{"compound": "C₄H₆O₂S₂", "space_group": "P1̄, No. 2", "method": "PET-OMAD-S+D3(BJ) (machine-learned potential)", "volume [Å³/atom]": 9.9, "experiment": "volume = 10.92 Å³/atom (153 K, diffraction)"}
{"compound": "Ag₂HgGeSe₃S", "space_group": "Cm, No. 8", "method": "r²SCAN+rVV10", "remark": "has imaginary modes; without LO-TO splitting", "highest zone-center phonon frequency [cm-1]": 366}
{"compound": "YGaOSe₂", "space_group": "P4/nmm, No. 129", "method": "HISS+SOC", "computed smallest direct gap [eV]": 2.048, "hole mass (harmonic mean over directions) [m_e]": 0.499}
{"compound": "Y₃TeSe₂", "space_group": "P3̄m1, No. 164", "method": "r²SCAN+rVV10", "absorption of a small sphere in water (400 to 700 nm) [μm²/μm³]": 42, "absorption of a small sphere in water (700 to 1350 nm) [μm²/μm³]": 7.1}
{"compound": "Nb₃N₄", "space_group": "Pm3̄m, No. 221", "method": "a learned potential", "height above the crystal of the lowest other structure that a search finds, as a learned potential, and not DFT, relaxes both [meV per atom]": -68}
{"compound": "BaSr2Zn", "space_group": "I4/mmm", "method": "r²SCAN", "remark": "metallic, and in good metals electrons carry most of the heat", "bulk over shear modulus": 1.47, "longitudinal sound speed [km/s]": 2.87, "transverse sound speed [km/s]": 1.71, "mean sound speed [km/s]": 1.90, "Debye temperature [K]": 159, "minimum lattice thermal conductivity [W/(m K)]": 0.28}
{"compound": "Sn3SbTe4", "space_group": "I4/mmm", "method": "r²SCAN+rVV10", "shear modulus [GPa]": 15.4, "Young's modulus [GPa]": 41.8, "Poisson ratio": 0.35, "density [g/cm³]": 6.52, "hydrostatic bulk modulus [GPa]": 47.8, "universal anisotropy index": 10}
{"compound": "AgZnF₃", "space_group": "R3̄c, No. 167", "method": "r²SCAN", "hole mass (in the ab plane) [m_e]": 6.3, "hole mass (along c) [m_e]": 32}